Computed values

According to r²SCAN, Ir6Mg5Si (Immm, orthorhombic) has a calculated electronic band gap Eg with SOC included of 0.00 eV. According to r²SCAN, Ti4GeC2Sb (P-6m2) has a calculated electronic band gap Eg with SOC included of 0.00 eV. According to r²SCAN, Au7Rb4Sn2 (R-3m, rhombohedral) has a calculated electronic band gap Eg with SOC included of 0.00 eV. According to r²SCAN, IrSbSc4 (P21/m, monoclinic) has a calculated electronic band gap Eg with SOC included of 0.00 eV. At the r²SCAN level, CaCu2Sb2 (I4/mmm, tetragonal) shows a calculated electronic band gap Eg with SOC included of 0.00 eV. According to r²SCAN, Cs4O12RbU3 (Im-3m, cubic) has a calculated electronic band gap Eg with SOC included of 0.00 eV. At the HSE level, NiPtTe2 (R3m, rhombohedral) shows a calculated electronic band gap Eg with SOC included of 0.00 eV. According to r2SCANh, Cd15Ge8P32PdSi8 (I-4, tetragonal) has a calculated electronic band gap Eg with SOC included of 0.98 eV, a density ρ of 4.33 g/cc and a signed distance to the hull of all other phases (positive above) of 23 meV atom⁻¹. According to r2SCAN+rVV10, Sb4Sc3Y (Cmmm, orthorhombic) has a calculated electronic band gap Eg with SOC included of 0.00 eV. At the r2SCAN+U level, Ba5Fe5O48S12Tl2 (P-1, triclinic) shows a calculated electronic band gap Eg with SOC included of 0.78 eV. According to r²SCAN, HfZrTiAg (P4mm) has a calculated electronic band gap Eg with SOC included of 0.00 eV. According to HSE, O12Sr2Ta2TiW (P3, trigonal) has a calculated electronic band gap Eg with SOC included of 5.13 eV, a density ρ of 6.27 g/cc and a signed distance to the hull of all other phases (positive above) of 31 meV atom⁻¹. According to r²SCAN, La4SbSi2 (I-42d, tetragonal) has a calculated electronic band gap Eg with SOC included of 0.00 eV. According to r²SCAN, Ru2HfSi (P4/mmm) has a calculated electronic band gap Eg with SOC included of 0.00 eV. According to r²SCAN, AcAl5Rh2 (Immm, orthorhombic) has a calculated electronic band gap Eg with SOC included of 0.00 eV. At the HSE level, Sc2SbP (R-3m) shows a calculated electronic band gap Eg with SOC included of 0.00 eV. According to HSE, a random alloy of Zr0.75Ti0.25O2 (P21/c) has a calculated electronic band gap Eg with SOC included of 4.44 eV. At the r2SCAN+rVV10 level, HgINa (I4/mmm, tetragonal) shows a calculated electronic band gap Eg with SOC included of 0.00 eV. According to HSE, a randomly mixed alloy of GaSb0.978N0.022 (F-43m, cubic) has a calculated electronic band gap Eg with SOC included of 0.30 eV, a calculated bowing constant of the band gap of 19.55 eV and a bowing parameter with spin-orbit coupling of 19.03 eV. According to r2SCAN+rVV10, monoclinic TaS3 (P21/m) has a calculated electronic band gap Eg with SOC included of 0.00 eV. In experiments on TaS3 (P21/m), the band gap is 0.16 eV (monoclinic, Peierls gap 2Δ of the charge-density-wave state). At the r2SCAN+rVV10 level, rock salt BiDy (remark: 4f levels left out) shows a calculated electronic band gap Eg with SOC included of 0.00 eV. In the lab, it shows a band gap of 0 eV (metallic, no gap). According to r2SCAN+rVV10, In3Te (R-3m, rhombohedral) has a calculated electronic band gap Eg with SOC included of 0.00 eV. At the r2SCANh level, Cl10Ga20O34Sr9 (P-3, trigonal) shows a calculated electronic band gap Eg with SOC included of 4.05 eV. At the r²SCAN level, Ni2Rh5Ir2 (P-1) shows a calculated electronic band gap Eg with SOC included of 0.00 eV. According to r2SCAN+rVV10, Se6Sn3Tl2 (C2/m, monoclinic) has a calculated electronic band gap Eg with SOC included of 0.00 eV. According to HSE, Ba4HfO12Pt2Ti (R-3m, rhombohedral) has a calculated electronic band gap Eg with SOC included of 2.86 eV. At the HSE level, a randomly mixed alloy of Mo0.125W0.875O3 (P21/c, monoclinic) shows a calculated electronic band gap Eg with SOC included of 2.81 eV, a calculated bowing constant of the band gap of 0.31 eV and a bowing parameter with spin-orbit coupling of 0.24 eV. According to r²SCAN, PSeTh (P4/nmm, tetragonal) has a calculated electronic band gap Eg with SOC included of 0.00 eV. According to r²SCAN, Sr4IrIn (C2/c) has a calculated electronic band gap Eg with SOC included of 0.00 eV. According to r2SCAN+U, MnO7Si2Yb (C2, monoclinic) has a calculated electronic band gap Eg with SOC included of 0.07 eV. According to r2SCANh, Al24Ga7InN32 (Cm, monoclinic) has a calculated electronic band gap Eg with SOC included of 4.71 eV, a density ρ of 4.12 g/cc and a signed distance to the hull of all other phases (positive above) of 14 meV atom⁻¹. At the r2SCAN+rVV10 level, La2NTe (P4/nmm, tetragonal) shows a calculated electronic band gap Eg with SOC included of 0.00 eV.